Computed values

compound  space group  system  functional  remark  result  measured
monoclinic ordered Sb$_{2}$Se$_{1.5}$S$_{1.5}$  P2$_{1}$/m, No. 11  -  r2SCAN+rVV10  -  RMS atomic displacement (S, a axis, 298 K) 0.124 Å; square root of the b-axis mean-square displacement of S at 298 K 0.114 Å; root mean square atomic displacement (S, ∥ c, 298 K) 0.129 Å  -
orthorhombic ordered Ba$_{0.75}$Sr$_{0.25}$S  Cmmm, No. 65  -  r2SCAN+rVV10  -  EFG V$_{zz}$ (Sr) 0.62 ×10²¹ V/m²; η$_{Q}$(Sr) 0.37; modulus of the strontium nuclear quadrupole coupling e²Qq/h 4.57 MHz; maximum strontium nuclear quadrupole resonance (NQR) frequency 0.754 MHz  -
Ag2SnTeS2  Imm2  F on Te's site  r2SCAN+rVV10 with HSE06 band edges  -  donor level (+/0) above E$_{v}$ 0.44 eV; donor level (+/0) below E$_{c}$ 0.49 eV; acceptor level (0/−) above E$_{v}$ 0.55 eV; acceptor level (0/−) below E$_{c}$ 0.39 eV  -
trigonal YbCa$_{2}$Sb$_{2}$  P$\bar{3}$m1, No. 164  -  r2SCAN+rVV10 shifted to the HSE06 gap  -  computed excess of the optical onset over the energy gap 0.65 eV; lowest photon energy with direct absorption coefficient α$_{dir}$ ≥ 10 μm⁻¹ 1.81 eV; α$_{direct}$ at λ = 589 nm 15 per μm; ideal PCE at 0.5 μm absorber thickness (direct transitions only) 15.3 %  -
GdSbBr6  C2  -  r2SCAN+rVV10  -  modulus of rigidity (G) 6 GPa; Young's modulus E 16 GPa  -
tetragonal SnInNaS$_{4}$  I$\bar{4}$, No. 82  -  r2SCAN+rVV10  -  volume per atom 26 Å³/atom  -
amorphous Sc–O (40 at.% Sc and 60 at.% O)  -  Cu$_{\mathrm{i}}$, site-to-site average  HSE06  this method failed its lab check; a learned potential made the glass  acceptor level (0/−) above E$_{v}$ 4.00 eV; acceptor level (0/−) below E$_{c}$ 1.49 eV; transition level (+/−) above E$_{v}$ 4.26 eV; transition level (+/−) below E$_{c}$ 1.23 eV  -
Cs3Ag2HgCl9  P-3m1  -  r2SCAN+rVV10  -  color coordinate L* 20; CIELAB a* 11; color parameter b* -12; chroma in the CIE L*a*b* colour space 16  -
6R-TaS2  R3m  -4.5% biaxial strain in the (0001) plane  r2SCAN+D3(BJ)  -  volume per atom 18 Å³/atom  unstrained TaS2 (Fmm2): volume 35.06 Å³/atom (diffraction)
hexagonal K$_{3}$Ta$_{3}$O$_{12}$B$_{2}$  P$\bar{6}$2m, No. 189  temperature: 300 K  r²SCAN  -  ω at 50% κ$_{ph}$ accumulation 80 cm-1; ω at 90% κ$_{ph}$ accumulation 414 cm-1  -
tetragonal Zn$_{2}$RhMgSr  P4/mmm, No. 123  -  r²SCAN  -  elastic stiffness constant C$_{11}$ 155 GPa; elastic stiffness constant C$_{12}$ 21.1 GPa; elastic stiffness constant C$_{13}$ 17.7 GPa; elastic stiffness constant C$_{33}$ 136 GPa; elastic stiffness constant C$_{44}$ 2.8 GPa; elastic stiffness constant C$_{66}$ 12.0 GPa  -
monoclinic CrLiP$_{2}$O$_{7}$  P2$_{1}$, No. 4  -  r2SCAN+U and HSE06  -  elastic stiffness constant C$_{11}$ 164 GPa; elastic stiffness constant C$_{12}$ 47.1 GPa; elastic stiffness constant C$_{13}$ 54.4 GPa; elastic stiffness constant C$_{22}$ 134 GPa; elastic stiffness constant C$_{23}$ 59.4 GPa; elastic stiffness constant C$_{33}$ 143 GPa  -
monoclinic La$_{2}$CaB$_{10}$O$_{19}$  C2, No. 5  temperature: 600 K  r²SCAN  -  median mean free path of heat-carrying phonons 16 nm; median phonon group velocity (heat-carrying modes) 3.3 km s⁻¹; τ$_{median}$ of heat-conducting phonons 4.1 ps  -
monoclinic MgP$_{4}$Te  P2$_{1}$, No. 4  -  r2SCAN+rVV10  -  net magnetic moment μ 0.0 μ_B/atom  -
orthorhombic PtRu$_{5}$Ta$_{6}$  Immm, No. 71  -  r²SCAN  -  bare Drude plasma energy 4.94 eV; smallest principal Drude plasma energy ħω_p 4.67 eV; absorptance averaged over the solar spectrum in the opaque limit 39 %; daylight transmission at 10 nm thickness 16 %; spectral width of the indefinite-permittivity range 0.00 eV; average interband ε₂ between 800 and 2500 nm 35  -
CaHfF6  Cmme  -  r2SCAN shifted to the HSE06 gap  -  long-wavelength refractive index 1.53; optical permittivity ε$_{opt}$ 2.34; n(589 nm) 1.54; birefringence in the long-wavelength limit 0.019; birefringence Δn at 589 nm 0.020; Abbe value 97  -